Calculations on a Sc(0001)/β-gallia-type Ga<sub>2</sub>O<sub>3</sub>(100) stack with r2SCAN+rVV10 yield a spacing of 1.82 Å.
Calculations on monoclinic Ag<sub>2</sub>Br<sub>3</sub> (space group C2/m) with r2SCAN+rVV10 yield a states at the Fermi level per eV per atom of its element (Ag 4d) of 0.45 and a states at the Fermi level per eV per atom of its element (Br 4p) of 0.63.
With r2SCAN with spin–orbit coupling, we obtain for conduction electrons in wulfenite (MoPbO<sub>4</sub>) a highest power factor over relaxation time (300 K) of 21 ×10¹⁰ W/(m K² s), a highest power factor over relaxation time (600 K) of 36 ×10¹⁰ W/(m K² s) and a highest power factor over relaxation time (900 K) of 43 ×10¹⁰ W/(m K² s).
Calculations on cubic CoMnZrHf (space group F-43m) with r2SCAN meta-GGA yield a colour CIELAB (L*) of 76, a colour CIELAB (a*) of -1, a colour CIELAB (b*) of -1 and a colour CIELAB (C*) of 1.
Calculations on orthorhombic Ag<sub>4</sub>PdRh (space group Pmmm) with PBEsol+SOC yield a magnetic moment of 0.10 μB per atom.
Calculations on interstitial Ti in amorphous HfO2 (mean over sites, Fermi level at the valence band's top, against ω-Ti) with r2SCAN meta-GGA (remark: the same calculation in HSE06 failed its lab check; a learned potential made the glass) yield a formation energy (charge +4) of -10.98 eV, a formation energy (charge +3) of -8.72 eV, a formation energy (charge +2) of -5.60 eV, a formation energy (charge +1) of -2.05 eV and a formation energy (charge 0) of 1.82 eV.
Calculations on TiN (+1% biaxial strain in the (111) plane) with r2SCAN meta-GGA yield a lowest optical phonon at the zone centre (negative if imaginary) of 505.2 cm⁻¹.
Calculations on trigonal ScCoLiF<sub>6</sub> (space group P-31c) with r2SCAN+U yield a formation energy of -3.33 eV per atom.
With r2SCAN meta-GGA, we obtain for a (0001)-oriented surface of rhombohedral Ca<sub>3</sub>GeN<sub>3</sub> (space group R-3) (top layer 3 Ca, then GeN<sub>3</sub>) a tensile surface stress averaged over directions of -0.5 N/m.
Calculations on monoclinic C<sub>6</sub>H<sub>4</sub>ClCu<sub>2</sub>N<sub>5</sub> (space group Cc) with r2SCAN+rVV10 yield a mean Bader charge (Cu) of 0.71 e, a mean Bader charge (C) of 0.33 e, a mean Bader charge (N) of -0.63 e, a mean Bader charge (H) of 0.11 e and a mean Bader charge (Cl) of -0.69 e.
With r2SCAN meta-GGA, we obtain for tetragonal La<sub>5</sub>BaS<sub>8</sub> (space group I-4) a lattice constant a of 8.878 Å and a lattice constant c of 8.816 Å.
Calculations on NiCoFeO4 (space group Imma) with r2SCAN+U yield a field gradient Vzz (Ni) of 2.00 ×10²¹ V/m², a field gradient's asymmetry (Ni) of 0.12, a quadrupole coupling size (Ni) of 7.82 MHz, a highest NQR line (Ni) of 3.92 MHz, a field gradient Vzz (Co) of -2.94 ×10²¹ V/m² and a field gradient's asymmetry (Co) of 0.09.
Calculations on Mo-site Ga in hexagonal Mo<sub>3</sub>Mg<sub>2</sub>O<sub>8</sub> (space group P6<sub>3</sub>mc) (1 in 6) with r2SCAN+D3(BJ)-ATM (remark: doubtful: a label or description may not fit the structure that was computed) yield a substitution energy of 1.09 eV.
With r2SCAN meta-GGA, we obtain for rhombohedral Ir<sub>2</sub>RhCoLa<sub>6</sub> (space group R3) a plasma frequency of 2.42 eV, a rms Fermi velocity of 3.72 ×10⁵ m/s, a resistivity times mean free path of 33.0 ×10⁻¹⁶ Ω m², a lowest plasma frequency of 2.29 eV, a highest plasma frequency of 2.66 eV and a resistivity times mean free path along best axis of 27.6 ×10⁻¹⁶ Ω m².
With r2SCAN meta-GGA, we obtain for CaCuGe (space group P63/mmc) a wavelength (dip in reflectance) of 630 nm and a reflectance (dip in reflectance) of 48 %.
Calculations on orthorhombic AlZnCuNb (space group Pmmm) with r2SCAN meta-GGA yield a resistivity times mean free path along worst axis of 18.9 ×10⁻¹⁶ Ω m².
With r2SCAN+U, we obtain for Tl2Mn3F8 (space group C2/m) an energy above hull of 56 meV/atom, a density of 5.24 g/cm³ and a formation energy with spin-orbit coupling of -2.580 eV/atom.
Calculations on monoclinic MnAgTlBr<sub>4</sub> (space group P2<sub>1</sub>/m) with r2SCAN+U+rVV10 yield a band centre from the valence band top (filled shells, Mn 3d) of -3.33 eV, an electrons per atom (filled shells, Br 4p) of 5.5 and a band centre from the valence band top (filled shells, Br 4p) of -2.12 eV.
Calculations on orthorhombic BiGa<sub>4</sub> (space group Imma) with r2SCAN meta-GGA (remark: elastically unstable) yield an elastic constant (C11) of 70.1 GPa, an elastic constant (C12) of 37.2 GPa, an elastic constant (C13) of 40.0 GPa, an elastic constant (C22) of 68.4 GPa, an elastic constant (C23) of 37.2 GPa and an elastic constant (C33) of 83.8 GPa.
With r2SCAN+rVV10, we obtain for monoclinic C<sub>4</sub>H<sub>8</sub>Cl<sub>2</sub>NpO<sub>3</sub> (space group C2/c) an energy above hull of 171 meV/atom, a cohesive energy of 4.53 eV/atom, a density of 3.22 g/cm³ and a formation energy with spin-orbit coupling of -0.892 eV/atom.
Calculations on orthorhombic Pr<sub>3</sub>SbO<sub>7</sub> (space group Cmcm) with r2SCAN meta-GGA yield a formation energy of -3.06 eV per atom.
With r2SCAN meta-GGA, we obtain for trigonal Pt<sub>2</sub>SrO<sub>6</sub> (space group P-31m) a magnetic moment of 0.00 μB per atom.
When TlAgTe2 (I-4m2) is measured, the formation enthalpy is -62.1 kJ/mol (298 K, EMF). With revPBE, we obtain for TlAgTe2 (space group I-4m2) a formation energy of -0.04 eV per atom.
With DD-RSH-CAM, we obtain for Zn-site Li in orthorhombic ZnGeN<sub>2</sub> (space group Pna2<sub>1</sub>) (remark: further charges may be stable) a transition level above valence band (0/-1) of 0.88 eV and a transition level below conduction band (0/-1) of 2.88 eV.